Calculated properties

## ScInAlN3 (space group P3m1), +1% uniaxial strain along [0001]
PET-OMat-S (machine-learned potential) results
volume: 11.1 Å³/atom

## Ba$_{2}$HfTiO$_{6}$ (space group Amm2, orthorhombic)
hybrid DFT (HSE06) results
calculated least direct gap: 4.71 eV
calculated band gap with spin-orbit coupling: 4.40 eV
experiment: BaHf0.5Ti0.5O3 (alloy, amorphous): optical gap 4.6 eV (film, spectroscopic ellipsometry)

## rutile manganese(II) fluoride (space group P4$_{2}$/mnm, tetragonal)
r2SCAN+U results
density: 3.89 g/cm³
experiment: density 3.924 g/cm³ (rutile, 293 K, X-ray)

## Mo$_{2}$RuB$_{2}$ (space group P4/mbm, tetragonal)
DFT (r2SCAN) results
density: 9.44 g/cm³
energy above competing phases: 93 meV/atom
cohesive energy: 6.32 eV/atom
states at Fermi level: 0.55 per eV per atom

## Fe$_{2}$Cr$_{2}$O$_{9}$ (space group R$\bar{3}$, rhombohedral)
r2SCAN+U results
formation energy: -1.55 eV/atom

## Li$_{4}$NiTeO$_{6}$ (space group C2/m, monoclinic)
DFT (r2SCAN) results
largest atomic moment: 1.64 μB
magnetisation: 0.00 T
lead of parallel spins over the best other order: -3 meV per magnetic atom

## LiGa2Al2 (space group I4/mmm)
DFT (r2SCAN) results
phonon-limited resistivity at 300 K along the best direction: 8.47 μΩ cm
ratio of the highest to the lowest resistivity by direction: 3.67
phonon-limited resistivity at 77 K by Ziman's formula in r2SCAN: 1.69 μΩ cm
rise of the phonon-limited resistivity with temperature at 300 K in r2SCAN: 0.37 % per K
Drude lifetime of the electrons at 300 K in r2SCAN: 14.8 fs
plasma energy in r2SCAN: 5.44 eV

## ScAuGe (space group P6$_{3}$mc, hexagonal), at 2.5 GPa
DFT-PBEsol results
change in volume: -2.107 %

## magnesium chloride (MgCl$_{2}$) (space group Pa$\bar{3}$, cubic)
DFT (r2SCAN) results
calculated band gap: 5.15 eV
experiment: MgCl2 (R-3m): band gap 9.2 eV

## rock-salt CsF (space group Fm-3m)
DFT (LDA) results
volume: 24.7 Å³/atom
experiment: volume 27.11 Å³/atom (diffraction)

## NaTaO3 (space group R-3c)
r2SCAN+rVV10 results
density-of-states mass of the electrons: 2.872 mₑ
electron mass in the lightest direction: 0.50 mₑ
electron mass in the heaviest direction: 0.55 mₑ
electrons' distance to the next band at their edge: 0.00 eV
density-of-states mass of the holes: 15.416 mₑ
hole mass in the lightest direction: 3.689 mₑ

## Ba$_{4}$Sr$_{2}$Bi$_{2}$O$_{11}$ (space group I4/m, tetragonal)
DFT (r2SCAN) results
volume: 17.7 Å³/atom